1. PtMo3B4 (space group Pmmm): r2SCAN reflectance (589 nm) 60.41 %, refractive index n (λ = 589 nm) 3.155, refractive index n (λ = 193 nm) 2.145
2. Al3FeMn2 (space group P4/mmm), neutral vacancy on the Mn sublattice (V_Mn), μ_Mn at the Mn-rich limit: r2SCAN unrelaxed E_form 1.59 eV
3. PuLiKCl6 (space group P-31c): r²SCAN+U volume magnetization μ0M 0.17 T
4. RhNi3La2Si4 (space group P-4m2): r2SCAN shear modulus of elasticity 69.7 GPa, Young's modulus 178 GPa, Poisson's ratio ν 0.28, D_calc 6.78 g/cc, bulk modulus (K) 133 GPa, universal anisotropic index 0.62
5. GaCdCl4 (space group P-1): r²SCAN+rVV10 me* (28° from [100]) 0.68 m_e, me* at 11° from the (010) plane normal 0.73 m_e, conduction-band effective mass at 18° from the c axis 0.90 m_e
6. TiLa2SrO6 (space group R-3): PBEsol (remark: doubtful) effective mass of electrons 1.82 m_e
7. LiBTiO4 (space group I-4): r2SCAN D_calc 2.860 g/cc, average distance from each atom to its closest neighbor 1.605 Å, a-axis lattice constant 4.583 Å, cell length c 7.166 Å, mean distance d_avg of the 4 nearest atoms from the Li site 2.019 Å
8. ZrPd2Zn3 (space group P4mm), on the lattice of TiPd2Zn3: PBEsol lowest optical phonon frequency at Γ (imaginary shown as negative) 89.76 cm⁻¹
9. In4PtCa (space group Cmcm): r2SCAN K0 67 GPa
10. RuSrS3 (space group Pnma): r2SCAN magnetic moment 0.40 μ_B/atom
11. CaHPO4 (space group P1), hole carriers: HSE06 + spin-orbit coupling (remark: The holes are so heavy that they may hop rather than move in bands, which the calculation assumes) thermoelectric power at 600 K and a carrier density of 1e+18 cm⁻³ 782 μV/K, thermoelectric power at 600 K and a carrier density of 1e+19 cm⁻³ 584 μV/K, thermoelectric power at 600 K and a carrier density of 1e+20 cm⁻³ 385 μV/K, thermoelectric power at 600 K and a carrier density of 1e+21 cm⁻³ 182 μV/K
12. Bi2Sr3Se6 (space group R-3m): r²SCAN+rVV10 elastic modulus c11 83.7 GPa, elastic modulus c12 23.1 GPa, elastic modulus c13 25.0 GPa, elastic modulus c33 49.3 GPa, elastic modulus c44 27.6 GPa, elastic modulus c14 -12.3 GPa
13. CoGe (space group P6/mmm): r2SCAN (remark: metallic, and in good metals electrons carry most of the heat) K/μ 1.68, longitudinal sound velocity 6.28 km s⁻¹, transverse sound velocity 3.61 km s⁻¹, mean sound velocity vm 4.01 km s⁻¹, ΘD 502 K, lower limit of lattice thermal conductivity 1.3 W/(m K); vs lab value: CoGe (P213): Debye temperature = 403 K (calorimetric, T^3 term of the low-temperature heat capacity)
14. Ti8Ga2C3N3 (space group P-3m1): r2SCAN orbital-resolved DOS at EF for Ti 3d (eV⁻¹ per Ti atom) 0.58, orbital-resolved DOS at EF for Ga 4s (eV⁻¹ per Ga atom) 0.018, orbital-resolved DOS at EF for Ga 4p (eV⁻¹ per Ga atom) 0.14, orbital-resolved DOS at EF for C 2p (eV⁻¹ per C atom) 0.030, orbital-resolved DOS at EF for N 2p (eV⁻¹ per N atom) 0.053
15. Au2NiZnO6 (space group C2/c): r²SCAN+U O 2p orbital occupancy per atom 5.0, centroid of the occupied O 2p PDOS (EF = 0) -3.43 eV
16. V2TiSr3O9 (space group C2): r²SCAN+U effective mass of electrons 1.00 m_e